DFT results

1. Cu<sub>2</sub>AuSbSe<sub>4</sub> in I-42m: r²SCAN E above hull 69 meV atom⁻¹, E<sub>coh</sub> 3.13 eV per atom, DOS(E<sub>F</sub>) 0.17 per eV per atom, bare electronic specific heat coefficient γ 3.12 mJ/(mol K²), ρ 6.60 g/cm³, ΔH<sub>f</sub> (incl. SOC) -0.139 eV per atom
2. La<sub>2</sub>Pd<sub>3</sub>InSi<sub>4</sub> in P-4m2: r²SCAN E above hull 33 meV atom⁻¹, E<sub>coh</sub> 4.95 eV per atom, DOS(E<sub>F</sub>) 0.34 per eV per atom, bare electronic specific heat coefficient γ 8.0 mJ/(mol K²), ρ 7.14 g/cm³
3. YFe<sub>2</sub> in Fd-3m: PBEsol+DMFT electronic specific heat coefficient 42.69 mJ/(mol K²)
4. Sr<sub>3</sub>BiO<sub>6</sub> in R-3: r²SCAN vibrational contribution to the entropy at 50 K 25 J/(mol K), vibrational contribution to the entropy at 100 K 81 J/(mol K), vibrational contribution to the entropy at 200 K 186 J/(mol K), vibrational contribution to the entropy at 298 K 267 J/(mol K), vibrational contribution to the entropy at 600 K 428 J/(mol K), vibrational contribution to the entropy at 1000 K 552 J/(mol K)
5. LaAl<sub>5</sub> in P6/mmm: r²SCAN E above hull 36 meV atom⁻¹, E<sub>coh</sub> 3.93 eV per atom, DOS(E<sub>F</sub>) 0.49 per eV per atom, bare electronic specific heat coefficient γ 6.90 mJ/(mol K²), ρ 3.79 g/cm³
6. CaMgAu in P-62m: r²SCAN E above hull 11 meV atom⁻¹, E<sub>coh</sub> 3.08 eV per atom, DOS(E<sub>F</sub>) 0.51 per eV per atom, bare electronic specific heat coefficient γ 3.63 mJ/(mol K²), ρ 6.15 g/cm³, ΔH<sub>f</sub> (incl. SOC) -0.690 eV per atom
7. Yb<sub>2</sub>Au<sub>3</sub>In<sub>5</sub> in Cmc2<sub>1</sub>: r²SCAN E above hull 0.0 meV atom⁻¹, E<sub>coh</sub> 3.22 eV per atom, DOS(E<sub>F</sub>) 0.62 per eV per atom, bare electronic specific heat coefficient γ 14.5 mJ/(mol K²), ρ 10.97 g/cm³, ΔH<sub>f</sub> (incl. SOC) -0.609 eV per atom
8. Ca<sub>2</sub>RhZn in Amm2: r²SCAN E above hull 22 meV atom⁻¹, E<sub>coh</sub> 3.17 eV per atom, DOS(E<sub>F</sub>) 0.41 per eV per atom, bare electronic specific heat coefficient γ 3.88 mJ/(mol K²), ρ 4.30 g/cm³
9. NbGaAl4 in P6322: r2SCAN, harmonic, at constant volume harmonic heat capacity C<sub>V</sub> at 298 K (r2SCAN) 136.2 J/(mol K)
10. CuHf4S8 in F-43m: r²SCAN E above hull 14 meV atom⁻¹, E<sub>coh</sub> 5.73 eV per atom, DOS(E<sub>F</sub>) 0.25 per eV per atom, bare electronic specific heat coefficient γ 7.7 mJ/(mol K²), ρ 6.24 g/cm³, ΔH<sub>f</sub> (incl. SOC) -1.648 eV per atom
11. Sm<sub>2</sub>Au<sub>9</sub>Al<sub>14</sub> in I4/mmm: PET-OMat, by thermodynamic integration uMLIP-predicted melting point 1039 K, ΔH<sub>fus</sub> (uMLIP) 505 kJ/mol, volume change on fusion calculated with a universal interatomic potential 1.8 %
12. Ba<sub>2</sub>PdPaS<sub>5</sub> in Cmc2<sub>1</sub>: r2SCAN+rVV10 E above hull 72 meV atom⁻¹, E<sub>coh</sub> 5.31 eV per atom, DOS(E<sub>F</sub>) 0.26 per eV per atom, bare electronic specific heat coefficient γ 5.49 mJ/(mol K²), ρ 5.60 g/cm³, ΔH<sub>f</sub> (incl. SOC) -1.852 eV per atom
13. Y<sub>2</sub>Cu<sub>3</sub>GaGe<sub>4</sub> in P-4m2: r²SCAN E above hull 71 meV atom⁻¹, E<sub>coh</sub> 4.29 eV per atom, DOS(E<sub>F</sub>) 0.14 per eV per atom, bare electronic specific heat coefficient γ 3.4 mJ/(mol K²), ρ 6.98 g/cm³
14. TaRh, (001) film, about 11 Å thick ({0001} on the underlying hexagonal axes): PBEsol+DMFT electronic specific heat coefficient 3.772 mJ/(mol K²)
15. VSn<sub>2</sub>PtSe<sub>8</sub> in P3m1, [0001] axis strained uniaxially by -1.6%: PBEsol+DMFT electronic specific heat coefficient 66.89 mJ/(mol K²)
16. BaCaGe4 in Immm: r²SCAN E above hull 128 meV atom⁻¹, E<sub>coh</sub> 3.74 eV per atom, DOS(E<sub>F</sub>) 0.37 per eV per atom, bare electronic specific heat coefficient γ 5.28 mJ/(mol K²), ρ 5.00 g/cm³
17. MoCo<sub>3</sub> in I4/mmm, in the MoPt<sub>3</sub> lattice: PBEsol+DMFT electronic specific heat coefficient 73.04 mJ/(mol K²)
18. A15 Nb<sub>3</sub>Ge: PBEsol+DMFT electronic specific heat coefficient 17.600 mJ/(mol K²); vs lab value: Sommerfeld coefficient = 30.32 mJ/(mol K²) (by heat capacity)
19. PtCu<sub>5</sub>Au<sub>4</sub> in P4/mmm: r²SCAN E above hull 6 meV atom⁻¹, E<sub>coh</sub> 3.97 eV per atom, DOS(E<sub>F</sub>) 0.29 per eV per atom, bare electronic specific heat coefficient γ 6.9 mJ/(mol K²), ρ 15.12 g/cm³, ΔH<sub>f</sub> (incl. SOC) -0.094 eV per atom
20. PuB<sub>6</sub> in Pm-3m: r²SCAN heat capacity at 50 K and constant volume 18.9 J/(mol K), heat capacity at 100 K and constant volume 31.5 J/(mol K), heat capacity at 200 K and constant volume 63.7 J/(mol K), heat capacity at 298 K and constant volume 93.8 J/(mol K), heat capacity at 600 K and constant volume 142.1 J/(mol K), heat capacity at 1000 K and constant volume 161.0 J/(mol K)
21. Ca<sub>2</sub>NiPdZn in Imm2: r²SCAN E above hull 6 meV atom⁻¹, E<sub>coh</sub> 3.33 eV per atom, DOS(E<sub>F</sub>) 0.45 per eV per atom, bare electronic specific heat coefficient γ 5.30 mJ/(mol K²), ρ 5.14 g/cm³
22. CoNi<sub>4</sub> in I4/m, [110]–[001] shear strain: +4.5%: PBEsol+DMFT electronic specific heat coefficient 127.75 mJ/(mol K²)
23. MoPt<sub>2</sub> in I4/mmm: r²SCAN E above hull 38 meV atom⁻¹, E<sub>coh</sub> 6.01 eV per atom, DOS(E<sub>F</sub>) 0.65 per eV per atom, bare electronic specific heat coefficient γ 4.59 mJ/(mol K²), ρ 17.69 g/cm³, ΔH<sub>f</sub> (incl. SOC) -0.336 eV per atom
24. HfCoB<sub>3</sub> in Cmcm: PBEsol+DMFT electronic specific heat coefficient 2.345 mJ/(mol K²)
25. HfTi4Fe5 in P4/mmm: r²SCAN E above hull 37 meV atom⁻¹, E<sub>coh</sub> 5.03 eV per atom, DOS(E<sub>F</sub>) 0.18 per eV per atom, bare electronic specific heat coefficient γ 4.4 mJ/(mol K²), ρ 8.17 g/cm³, ΔH<sub>f</sub> (incl. SOC) -0.188 eV per atom
26. Ti4Co in I4/m, (100) surface, 3.5 Å film: PBEsol+DMFT electronic specific heat coefficient 21.060 mJ/(mol K²)
27. Mo<sub>4</sub>TcSiB<sub>2</sub> in I4/mcm: a learned potential, harmonic, at constant volume, without any electrons' part, on a structure that the potential relaxed and DFT didn't MLIP harmonic C<sub>V</sub>(298 K) 166.4 J/(mol K)
28. Ca<sub>2</sub>NiRuSi<sub>2</sub> in P-4m2: r²SCAN E above hull 23 meV atom⁻¹, E<sub>coh</sub> 4.71 eV per atom, DOS(E<sub>F</sub>) 0.55 per eV per atom, bare electronic specific heat coefficient γ 7.74 mJ/(mol K²), ρ 4.32 g/cm³
29. GdLu7O12 in I212121: r²SCAN vibrational contribution to the entropy at 50 K 34 J/(mol K), vibrational contribution to the entropy at 100 K 122 J/(mol K), vibrational contribution to the entropy at 200 K 298 J/(mol K), vibrational contribution to the entropy at 298 K 444 J/(mol K), vibrational contribution to the entropy at 600 K 756 J/(mol K), vibrational contribution to the entropy at 1000 K 1000 J/(mol K)
30. Sr<sub>7</sub>CdGa<sub>16</sub>Te<sub>16</sub>Se<sub>16</sub> in P2, element: Cd: a learned potential, harmonic, on a structure that the potential relaxed and DFT didn't upper edge divided by lower edge of the lowest-frequency gap in the phonon spectrum computed with a machine-learning force field (1 without a gap) 1.04, E<sub>ZP</sub> (ML potential) 24.7 meV atom⁻¹, MLIP vibrational entropy S<sub>vib</sub> at 298 K 2268 J/(mol K), average vibrational frequency of Cd from a machine-learning potential 74 cm^-1, √⟨u²⟩ per Cartesian direction for Cd at T = 298 K (machine-learned force field) 0.165 Å
31. Mg3ZnO4 in Cm: a learned potential, harmonic, on a structure that the potential relaxed and DFT didn't upper edge divided by lower edge of the lowest-frequency gap in the phonon spectrum computed with a machine-learning force field (1 without a gap) 1, E<sub>ZP</sub> (ML potential) 73.1 meV atom⁻¹, MLIP vibrational entropy S<sub>vib</sub> at 298 K 128.0 J/(mol K)
32. YScP in I4/mmm: r²SCAN E above hull 59 meV atom⁻¹, E<sub>coh</sub> 5.03 eV per atom, DOS(E<sub>F</sub>) 1.01 per eV per atom, bare electronic specific heat coefficient γ 7.14 mJ/(mol K²), ρ 4.34 g/cm³